First-principles data

Within r²SCAN, barium chromium uranium sulfide (Ba₂CrUS₆) (#12) is found to have an electric field gradient Vzz at Ba of -2.67 ×10²¹ V/m², a (Vxx − Vyy)/Vzz at the Ba site of 0.71, an absolute value of eQV_zz/h at the barium nucleus of 15.3 MHz, a highest Ba NQR frequency of 8.25 MHz, an electric field gradient Vzz at Cr of -0.167 ×10²¹ V/m² and a (Vxx − Vyy)/Vzz at the Cr site of 0.21.

Within BEEF-vdW, rock-salt yttrium nitride (#225) is found to have an a-axis lattice constant of 4.913 Å. In experiments on YN (Fm-3m), a = 4.88 Å (X-ray diffraction).